Computed values

formula  space group  system  theory  result  expt.
gallium titanium oxide (Ga2TiO5)  C2/c, monoclinic  p-type carriers  r²SCAN + spin-orbit coupling  peak relaxation-time-normalized power factor at 300 K 23 ×10¹⁰ W/(m K² s); peak relaxation-time-normalized power factor at 600 K 39 ×10¹⁰ W/(m K² s); peak relaxation-time-normalized power factor at 900 K 44 ×10¹⁰ W/(m K² s)  -
Ge2SeS3  P2/c, monoclinic  -  r²SCAN+rVV10  cell volume per atom 23 Å³/atom  -
lithium neptunium oxide (Li8NpO6)  R-3, rhombohedral  -  DFT-r2SCAN  local magnetic moment on Np 2.60 μB  -
MgAl2SiN4  I-42m, tetragonal  -  DFT-r2SCAN  shear modulus G 120 GPa; elastic modulus 301 GPa; Poisson ratio 0.25; density 3.21 g/cm^3; bulk modulus 202 GPa; universal anisotropy factor AU 1.5  -
Sc8AsP3Te4  R-3m, rhombohedral  on the lattice of Sc8AsP3Se4  DFT-r2SCAN  avg. NN distance rNN 2.636 Å; Te-site bond length averaged over the 6 nearest neighbours 2.857 Å  -
InAl3P2Bi2  Cmm2, orthorhombic  -  DFT-PBEsol  minimum optical phonon frequency ω_min at the Γ point (imaginary modes negative) 38.33 cm⁻¹; orientation-averaged phonon thermal conductivity at 300 K 8.597 W/mK; direction-averaged lattice contribution to the thermal conductivity at 300 K with every element isotopically pure 8.600 W/mK  -
rhombohedral germanium telluride  -  -  DFT-r2SCAN  a-axis length 4.187 Å; lattice parameter c 11.07 Å; density 5.935 g/cm^3; avg. NN distance rNN 2.813 Å; minimum first-shell coordination distance d_min of Te 2.813 Å; first-shell Te bond distance (max.) 3.303 Å  a = 4.156, c = 10.663 Å (rhombohedral), density = 6.2 g/cm³
CrHf3Te8  R-3m  -  r²SCAN+rVV10  N(EF) including spin-orbit coupling 0.21 per eV per atom  -
titanium tin oxide (TiSn3O8)  Pc, monoclinic  start: r²SCAN, carriers: electrons  G0W0@r²SCAN, with spin-orbit coupling where it matters, averaged at 300 K, over all directions  average electron effective mass me* from G0W0 0.37 m₀  -
silver copper manganese fluoride (AgCuMnF6)  P42nm, tetragonal  -  DFT-HSE06  largest absolute integrated magnetization in any Mn atomic sphere 3.34 μB; largest absolute integrated magnetization in any Cu atomic sphere 0.83 μB  -
Ca-Y-Zn compound CaY2Zn9  R-3m, rhombohedral  -  DFT-r2SCAN  density of states at the Fermi level 0.50 per eV per atom  -
C9H7FN2O  P212121, orthorhombic  -  r²SCAN+rVV10 shifted to the HSE06 gap  refractive index along the a axis at 589 nm 1.61; refractive index for 589 nm light polarised parallel to the b-axis 2.12; refractive index along the c axis at 589 nm 1.89  -
ScMg3Co8  P3m1  -  DFT-r2SCAN  magnetic moment per atom 1.0 Bohr magnetons per atom  -
Y-Sn compound YSn4  Imma, orthorhombic  -  DFT-r2SCAN  volume-normalized absorption cross section of a small nanosphere in water (400–700 nm) 10 μm²/μm³; volume-normalized absorption cross section of a small nanosphere in water (700–1350 nm) 2.1 μm²/μm³  -
Cs2AgTlCl2F4  I4/mmm, tetragonal  -  GW (G0W0@HSE06)  calculated energy band gap 3.4 eV  -
CrOF3  P41  at 300 K  r²SCAN+U  κ_lat 1.4 W/mK; lattice thermal conductivity without isotope scattering 1.4 W/mK; lattice thermal conductivity at a crystallite size of 100 nm 1.3 W/mK; lattice component of thermal diffusivity 0.52 mm²/s; constant-volume heat capacity 2.70 MJ/(m³ K); anharmonic linewidth/frequency (heat-capacity-weighted, %) 3.7  -
K2Sb4O11  C2/m, monoclinic  temperature: 300, mass of: K, mass: 132.9  Boltzmann equation in r²SCAN, with K's mass set to 132.9  directionally averaged κL at 300 K from the r2SCAN phonon BTE with one element's mass altered 1.16 W/mK; lattice thermal conductivity along the most conductive direction at 300 K (BTE, r2SCAN, atomic mass of one element changed) 1.34 W/mK; lowest directional κL at 300 K (r2SCAN, phonon BTE, mass of one element altered) 0.81 W/mK; lattice thermal conductivity anisotropy κ_max/κ_min at 300 K with one element's mass changed (BTE, r2SCAN) 1.67; isotopically pure average lattice thermal conductivity at 300 K (r2SCAN, BTE, one element's mass changed) 1.17 W/mK; mean phonon Γ/ω at 300 K (r2SCAN BTE, atomic mass of one species altered) 5.53 %  -
V3Mn8Al  P3m1  -  DFT-r2SCAN  EFG tensor eigenvalue Vzz for Al -1.07 ×10²¹ V/m²; asymmetry parameter of the electric field gradient at Al 0.00; magnitude of the Al quadrupole coupling constant 3.78 MHz; highest zero-field quadrupole resonance frequency of the Al nuclei 1.13 MHz  -
K-Sn-Bi compound K5SnBi3  P21/c, monoclinic  -  r²SCAN+rVV10  CBM effective mass 0.11 m₀  -
ErReB4  Pbam  -  DFT-r2SCAN  bulk modulus 246 GPa  -
nickel iron telluride (Ni2FeTe3)  P21/m, monoclinic  -  r²SCAN+rVV10  layer thickness z_max − z_min from atomic coordinates 3.92 Å; layer-to-layer distance in the crystal 6.64 Å; minimum interatomic separation between neighbouring layers 3.79 Å  -
CaGa2S4  Fddd  N on S's site, site 32h at 0.0 0.34 0.5, in the growth that favours it most  r²SCAN with HSE06 band edges  E_form (EF at midgap) 1.89 eV  -
AgCaSbO4  I-4, tetragonal  -  DFT-PBEsol  minimum optical phonon frequency ω_min at the Γ point (imaginary modes negative) 37.89 cm⁻¹  -
Li3PS4 (lithium thiophosphate)  Pmn21, orthorhombic  (230) surface plane  r²SCAN+rVV10  surface energy σ 0.4 J m⁻²  -